DFT results

We ran r²SCAN on hexagonal Ra3CoC3N3 (P63/m) and found that its cell volume per atom is 22.1 Å³ per atom.
We ran r²SCAN on tetragonal Ga3PdBa2Ge4 (P-4m2) and found that its width of the photon-energy range with hyperbolic dispersion is 0.00 eV and its mean imaginary part of the interband dielectric function from 800 to 2500 nm is 37.
We ran r2SCAN+rVV10 on a cubic YH2(110)/orthorhombic Pt2Ge3(100) stack and found that its shortest interatomic distance across the interface is 1.71 Å and its contact potential across the interface is -2.98 eV.
We ran r2SCAN+rVV10 on monoclinic La2PbCl8 (C2/m) and found that its energy above hull (E_hull) is 39 meV/atom, its atomisation energy per atom is 4.45 eV atom⁻¹, its mass per unit volume is 4.60 g/cm^3 and its formation energy with SOC is -2.418 eV atom⁻¹.
When orthorhombic InAgZrMg (Pmmm) is calculated with r²SCAN, the ΔH_f is -0.22 eV atom⁻¹.
We ran r²SCAN on Sr2AgAu3 (Cm) and found that its Fermi-level DOS including spin-orbit effects is 0.30 per eV per atom.
When Zn5O2(AsO4)2 (P-1) is calculated with r2SCAN+U+rVV10, the mass per unit volume is 5.61 g/cm^3 and the formation energy with respect to competing phases is 39 meV/atom.
When hexagonal Fe6MnGe6 (P6/mmm) is calculated with r²SCAN, the plasma frequency is 4.47 eV, the √⟨v_F²⟩ is 5.13 ×10⁵ m/s, the bulk resistivity × electron mean free path is 14.2 ×10⁻¹⁶ Ω m², the ω_p,min is 3.47 eV, the ω_p,max is 6.00 eV and the resistivity–mean free path product along the best axis is 8.76 ×10⁻¹⁶ Ω m².
When LiInSSe (I212121) (-3% uniaxial strain along [100]) is calculated with HSE06, the calculated energy band gap is 2.83 eV.
We ran r2SCAN+rVV10 on monoclinic Pu2YRb3Se6 (C2/m) and found that its magnetic moment is 0.00 μB per atom.
When a neutral Cr-on-S antisite (next to 2 Cr, 1 Ga and 1 Mn) in Mn2Cr3GaS8 (R-3m) (28-atom cell) is calculated with HSE06, the calculated energy of the lowest unoccupied state relative to the highest occupied state is 0.177 eV, the total spin magnetic moment of the cell is 4 μB, the maximum spin magnetic moment on a single atom is 4.340 μB and the calculated largest gap near E_F is 0.325 eV.
When monoclinic Cs2SiTe4 (C2/m) is calculated with r2SCAN+rVV10, the V_zz(Si) is -2.32 ×10²¹ V/m² and the asymmetry parameter of the electric field gradient at Si is 0.19.
We ran r2SCAN+rVV10 with HSE06 band edges on the cubic ZnCr2O4(111)/hexagonal MoSe2(0001) heterojunction and found that its VBM of ZnCr2O4 relative to MoSe2 is -1.31 eV and its CBM of ZnCr2O4 relative to MoSe2 is 1.55 eV.
We ran r²SCAN on Chevrel-phase Mo3Se4 (remark: without LO-TO splitting) and found that its maximum zone-center phonon frequency (no LO-TO splitting) is 299 cm⁻¹.
When rhombohedral SnAuAg (R-3m) is calculated with r²SCAN, the average Bader volume of Ag is 19.7 Å3, the average Bader volume of Au is 21.3 Å3 and the average Bader volume of Sn is 24.3 Å3.
We ran HSE06 on orthorhombic Zn2Mg2S3Te (Amm2) (pressure: 1 GPa) and found that its minimum optical phonon frequency ω_min at the Γ point (imaginary modes negative) is 52.22 cm⁻¹.
When CaMgPd (Pnma) is calculated with r2SCAN+SOC, the mean density of states in a window of roughly ±0.4 eV centred on E_F is 0.392 states/eV per atom.
When trigonal Al2Nb3HfC2 (P3m1) is calculated with r²SCAN, the V_zz(Hf) is 13.2 ×10²¹ V/m², the asymmetry parameter of the electric field gradient at Hf is 0.00, the magnitude of e²qQ/h at the Hf site is 1076 MHz and the highest Hf NQR frequency is 231 MHz.
When triclinic Rb2O2F6 (P1) is calculated with HSE06, the calculated energy band gap is 2.85 eV.
When orthorhombic In6Zr5Hf (Immm) is calculated with r²SCAN, the minimum Hf–Zr interatomic distance is 3.12 Å, the minimum Zr–In interatomic distance is 3.12 Å and the minimum Hf–In interatomic distance is 3.13 Å.
When a substitutional Nd impurity at the Mo site (Nd_Mo) in hexagonal molybdenum disulphide (MoS2) (P63/mmc) (at the defect's most favorable μ limit) is calculated with r2SCAN+rVV10 with HSE06 band edges (remark: further charges may be stable; The perfect crystal gains by a distortion that a defect or a carrier set off in another calculation, so it is probably unstable at 0 K, and these numbers are for the undistorted form), the formation energy at the VBM for charge state +1 is 5.87 eV, the formation energy at the VBM for charge state 0 is 5.86 eV and the formation energy at the VBM for charge state -1 is 6.35 eV.
When WVSiGe3 (Amm2) is calculated with HSE06 (remark: doubtful: it includes the strain energy of another functional's geometry), the ΔH_f is -0.12 eV atom⁻¹.
When hexagonal TiIn12Fe7Cu4O33 (P-6) is calculated with r2SCAN+U, the energy gain of noncollinear order over the lowest collinear state is 11.3 meV per magnetic atom, the energy gain of noncollinear order at fixed geometry is 12.9 meV per magnetic atom, the noncoplanar stabilization energy relative to the most stable coplanar or collinear spin configuration is 0.0 meV per magnetic atom, the stabilisation energy of the lowest-energy order found (collinear or non-collinear) with respect to the candidate's own magnetic order is 11.3 meV per magnetic atom and the angle between moments on the nearest non-collinearly aligned neighbours is 120 deg.
When Cu2ZnNiTe4 (I-42m) is calculated with r2SCAN+rVV10, the ρ × λ (worst axis) is 24.9 ×10⁻¹⁶ Ω m².
We ran HSE06 on the monoclinic Cd3Se2Te(010) surface (Cc) (t_film = 11.4 Å) and found that its calculated energy band gap is 1.93 eV.
When orthorhombic CoLuH3 (Cmcm) is calculated with r2SCAN + spin-orbit coupling, the orbital contribution to the Co magnetic moment with spins oriented along the c axis is 0.048 μB and the Co orbital moment for magnetization along [3 −4 0] is 0.059 μB.
When monoclinic Ga2Pd3Mg2 (C2/m) is calculated with r²SCAN, the minimum Pd–Ga interatomic distance is 2.49 Å and the minimum Mg–Pd interatomic distance is 2.65 Å.
When monoclinic KNd(SO4)2·H2O (P21/c) is calculated with r²SCAN, the shear modulus is 19.6 GPa, the elastic modulus is 50.1 GPa, the Poisson coefficient is 0.28, the mass per unit volume is 3.37 g/cm^3, the hydrostatic bulk modulus is 33.1 GPa and the universal anisotropic index is 1.2.
We ran r2SCAN+rVV10 on rhombohedral Rb8I4Br3Cl (R-3m) and found that its energy above hull (E_hull) is 10 meV/atom, its atomisation energy per atom is 3.01 eV atom⁻¹, its mass per unit volume is 3.50 g/cm^3 and its formation energy with SOC is -1.867 eV atom⁻¹.
When the O self-interstitial (O_i) in orthorhombic Hf3O3N2 (Cmcm) is calculated with r2SCAN with HSE06 band edges (remark: further charges may be stable), the N_unpaired (q = +1) is 1, the N_unpaired (q = 0) is 0.00 and the N_unpaired (q = -2) is 0.00.
In experiments on C4H12F4O2S2Sn2 (P-1) at ambient pressure, the volume is 11.90 Å³/atom (100 K, diffraction). We ran r2SCAN+D3(BJ)-ATM on triclinic C4H12F4O2S2Sn2 (P-1) (pressure: 1.5 GPa) and found that its cell volume per atom is 10.6 Å³ per atom.
When tetragonal calcium lanthanum sulfide (CaLa2S4) (I-42d) is calculated with r²SCAN, the V_zz(Ca) is 1.99 ×10²¹ V/m², the asymmetry parameter of the electric field gradient at Ca is 0.00, the magnitude of e²qQ/h at the Ca site is 1.96 MHz, the highest Ca NQR frequency is 0.421 MHz, the V_zz(La) is 7.64 ×10²¹ V/m² and the asymmetry parameter of the electric field gradient at La is 0.16.